First-principles data

Q: What does r2SCAN+rVV10 give for amorphous Zn₁₁.₃Ga₁₀.₉In₉.₃Sn₈.₉O₅₉.₅ (remark: a learned potential made the glass; this method failed its lab check; its conductivities tend to be low)?
A: The Allen-Feldman thermal conductivity (600 K) is 0.895 W/(m K).

Q: What does DFT-PBEsol give for a neutral O vacancy in InCu3O2 (Pccm) (24-atom cell, from the pure elements) (remark: doubtful: two programs disagree under PBEsol)?
A: The formation energy is 2.21 eV.

Task: estimate the PET-OMat-S (machine-learned potential) result for LaNbO4 (I41/a) (+1.5% uniaxial strain along [001]).
Answer: volume 14.6 Å³/atom
Experimentally, unstrained LaNbO4 (C2/c) has a volume of 13.95 Å³/atom (diffraction).

Q: What does DFT-r2SCAN give for Cr₄MnRh₁₅ (P4/mmm)?
A: The magnetic moment is 0.00 μB/atom.

Q: What does r2SCAN with HSE06 band edges give for a Mg substitutional on Ga in Ga(IO₃)₃ (gallium(III) iodate) (P6₃)?
A: The transition level above valence band (0/-1) is 1.32 eV and the transition level below conduction band (0/-1) is 3.58 eV.

Q: What does DFT-r2SCAN give for InTa₂Ti₂ (I4/mmm)?
A: The resistivity times mean free path along worst axis is 50.8 ×10⁻¹⁶ Ω m².

Q: What does r2SCAN+rVV10 give for Ag₂O₅S₂ (Cm)?
A: The formation energy is -0.93 eV/atom.

Q: What does DFT-r2SCAN give for the O 1s core level of beta-Al2TiO5 (Cmcm) (reference: IrO2, in space group 136)?
A: The binding energy from the valence band top is 528.36 eV, the binding energy shift is -1.64 eV, the initial state part of the shift is -3.67 eV and the screening part of the shift is 2.04 eV.

Task: estimate the DFT-HSE06 result for Tl2HgUBr6 (P1).
Answer: sizes of the largest moments within atomic spheres (U) 1.94 μB

Q: What does r2SCAN + spin-orbit coupling give for holes in Ag2MgGeSe4 (I-4) (remark: The undoped crystal's own electrons and holes change the coefficient by 10 μV/K or more up to 10¹⁸ per cm³ at 900 K, and the second set's often at heavier doping and lower temperature too. Those values hang on the gap, and on giving electrons and holes the same relaxation time. r2SCAN usually makes a gap too narrow. HSE06 gives these bands a gap of 1.54 eV)?
A: The Seebeck coefficient at 900 K (doping 1e+18 per cm³) is 597 μV/K, the Seebeck coefficient at 900 K (doping 1e+19 per cm³) is 555 μV/K, the Seebeck coefficient at 900 K (doping 1e+20 per cm³) is 361 μV/K and the Seebeck coefficient at 900 K (doping 1e+21 per cm³) is 181 μV/K.

Q: What does rVV10 give for Cl₂FOP (P2₁/c) (at 4 gigapascals)?
A: The lowest optical phonon at the zone centre (negative if imaginary) is 51.10 cm⁻¹.

Task: estimate the r2SCAN+rVV10 result for AsGaSZn (R3m).
Answer: density 4.78 g/cm³, energy above competing phases 41 meV/atom and cohesive energy 3.38 eV/atom

Task: estimate the DFT-r2SCAN result for PaReAl2 (P21/m).
Answer: reflectance (450 nm) 53 %, reflectance (550 nm) 57 %, reflectance (633 nm) 55 % and reflectance (650 nm) 55 %

Task: estimate the DFT-r2SCAN result for hexagonal lanthanum oxysulphide.
Answer: electron mass (in the ab plane) 1.1 m_e and electron mass (along c) 1.2 m_e

Q: What does r2SCAN + spin-orbit coupling give for K₂Mg(CO₃)₂ (dipotassium magnesium dicarbonate) (R3̄m)?
A: The valence spin splitting is 0.00 meV, the valence spin splitting coefficient α is 0.00 eV Å, the conduction spin splitting is 0.00 meV and the conduction spin splitting coefficient α is 0.00 eV Å.

Q: What does r2SCAN+rVV10 with HSE06 band edges give for rhombohedral MgB₉N(0001) deposited on cubic InSb(111)A?
A: The valence offset (film less substrate) is -0.66 eV and the conduction offset (film less substrate) is 1.61 eV.

Task: estimate the r2SCAN+U result for Ra2MnNpO6 (Fm-3m).
Answer: nearest neighbours (Np–O) 2.09 Å, nearest neighbours (Mn–O) 2.18 Å and nearest neighbours (Ra–O) 3.02 Å

Q: What does r2SCAN+U give for CoV5(PO4)6 (P1)?
A: The site moments (Co) is 2.60 μB.

Task: estimate the DFT-PBEsol result for FeNi₉Sn₂ (Immm).
Answer: volume 11.8 Å³/atom

Task: estimate the DFT-r2SCAN result for Y3Ge5 (Fdd2) (at 600 K) (remark: metallic, and in good metals electrons carry most of the heat; by r2SCAN, their part is 6 W/(m K) at 300 K; the lattice part leaves out scattering by electrons, so may be too high).
Answer: lattice thermal conductivity (a) 0.96 W/(m K), lattice thermal conductivity (b) 0.80 W/(m K) and lattice thermal conductivity (c) 0.78 W/(m K)

Q: What does DFT-r2SCAN give for AgAl (Pnma)?
A: The volume is 17.1 Å³/atom.
When AgAl (R-3m) is measured, the volume is 17.18 Å³/atom (diffraction).

Q: What does r2SCAN with HSE06 band edges give for interstitial O in Ga3O3(PO4) (R3m)?
A: The zero phonon line (hole capture at charge -1) is 2.93 eV and the relaxation energy (hole capture at charge -1) is 2.33 eV.

Q: What does mBJ give for perovskite thallium manganese trifluoride (ε_[001] = +2%, uniaxial)?
A: The largest spin moment on one atom is 4.603 μB.
As measured, unstrained TlMnF3 (cubic perovskite, Pm-3m) has an ordered moment of 4.9 μB (for Mn, 4.2 K, neutron diffraction).

Q: What does DFT-r2SCAN give for Mo₃Si₂V₃ (R32)?
A: The shear modulus is 139 GPa, the Young's modulus is 350 GPa, the Poisson ratio is 0.26, the density is 7.58 g/cm³, the hydrostatic bulk modulus is 240 GPa and the universal anisotropy index is 0.04.

Task: estimate the r2SCAN+U and HSE06 result for F₈Fe₂Mn (I4̄2m).
Answer: largest clamped film e31f 3.56 C/m² and largest harvesting figure 51.0 GPa

Q: What does DFT-HSE06 give for the (0 0 1) facet of As₄GeSiZn₂ (I4̄) (outermost layer a half-occupied layer of As, subsurface ZnGe, from the bulk band edges)?
A: The surface ionization energy is 5.39 eV.

Task: estimate the DFT-HSE06 result for langbeinite-type Mn₂O₁₂Rb₂S₃.
Answer: theoretical least direct gap 6.24 eV

Q: What does DFT-r2SCAN give for CaB4O7 (Pmn21)?
A: The band edge's slope at 300 K (conduction edge at a fixed lattice) is -0.25 meV/K, the band edge's zero point shift (conduction edge at a fixed lattice) is -324 meV and the band edge's shift at 300 K (conduction edge at a fixed lattice) is -365 meV.

Q: What does r2SCAN and r2SCAN+rVV10 give for BaAg2HfSe4 (I222)?
A: The largest Pockels coefficient is 5.58 pm/V, the largest n3r is 99.5 pm/V and the largest n3r over the permittivity along the field is 7.64 pm/V.

Q: What does DFT-HSE06 give for Ag2Cr3TaS8 (R-3m)?
A: The electronic permittivity is 9.72, the refractive index is 3.12, the birefringence is 0.123, the reflectance below the gap is 0.265 and the electronic polarisability is 48.0 Å³ per formula unit.

Q: What does DFT-r2SCAN give for In₃Na₃O₈Pd (R3̄m)?
A: The hole mass (in the ab plane) is 1.5 m_e.

Q: What does r2SCAN+rVV10 shifted to the HSE06 gap give for Cl₈NaRbY₂ (P2/m)?
A: The refractive index at long wavelengths is 1.67, the electronic permittivity is 2.78, the refractive index at 589 nm is 1.69, the birefringence at long wavelengths is 0.069, the birefringence at 589 nm is 0.076 and the Abbe number is 40.